DFT results

SnGe₅ [P2₁/m, monoclinic], +0.5% isotropic strain within the (001) plane / r2SCAN meta-GGA / lattice parameter a: 7.189 Å / unit-cell parameter b: 4.142 Å / c: 10.06 Å / calculated density: 5.342 g/cm3 / ⟨d_NN⟩: 2.492 Å / shortest Sn nearest-neighbour distance: 2.604 Å
Nb₃B₄ [Immm, orthorhombic], uniaxial strain ε = +3.6% along [100] / r2SCAN meta-GGA / lattice parameter a: 3.257 Å / unit-cell parameter b: 3.269 Å / c: 14.03 Å / calculated density: 7.158 g/cm3 / ⟨d_NN⟩: 2.080 Å / shortest B nearest-neighbour distance: 1.790 Å; vs measured: Nb3B4 (Immm): a = 3.137, b = 3.305, c = 14.82 Å (diffraction, on the paper's own axes); unstrained Nb3B4 (orthorhombic, Immm): density = 7.28 g/cm³ (theoretical density)
ScBr₂I [C2/m, monoclinic], -2.4% isotropic strain within the (001) plane / HSE06+D3 / lattice parameter a: 6.604 Å / unit-cell parameter b: 11.97 Å / c: 6.997 Å / calculated density: 4.106 g/cm3 / ⟨d_NN⟩: 2.692 Å / shortest I nearest-neighbour distance: 2.863 Å
In2Se5 [Cc] / r2SCAN+D3(BJ) / lattice parameter a: 4.096 Å / unit-cell parameter b: 15.54 Å / c: 12.26 Å / calculated density: 5.328 g/cm3 / ⟨d_NN⟩: 2.498 Å / β (conventional cell): 93.85 degrees
In₃NAsSb [P3m1, trigonal], uniaxial strain ε = -1% along [1-100] / r2SCAN meta-GGA / lattice parameter a: 4.104 Å / c: 10.51 Å / calculated density: 5.970 g/cm3 / ⟨d_NN⟩: 2.441 Å / shortest In nearest-neighbour distance: 2.162 Å / longest In–X distance (X = first-shell neighbor): 2.744 Å
Ga₅AlP₄As₂ [Cm, monoclinic] / r2SCAN meta-GGA / lattice parameter a: 17.02 Å / unit-cell parameter b: 3.908 Å / c: 7.817 Å / calculated density: 4.261 g/cm3 / ⟨d_NN⟩: 2.376 Å / β (conventional cell): 103.2 degrees
V₃C, thin (100)-oriented layer, thickness ≈ 8 Å / DFT (PBEsol) / lattice parameter a: 2.782 Å / unit-cell parameter b: 7.827 Å / ⟨d_NN⟩: 1.971 Å / thickness between the outermost atoms: 6.555 Å
Fe₄CoIn₂ [R-3m, rhombohedral] / DFT (PBEsol) / lattice parameter a: 4.207 Å / c: 18.31 Å / calculated density: 9.088 g/cm3 / ⟨d_NN⟩: 2.452 Å / shortest Co nearest-neighbour distance: 2.494 Å / longest Co–X distance (X = first-shell neighbor): 2.613 Å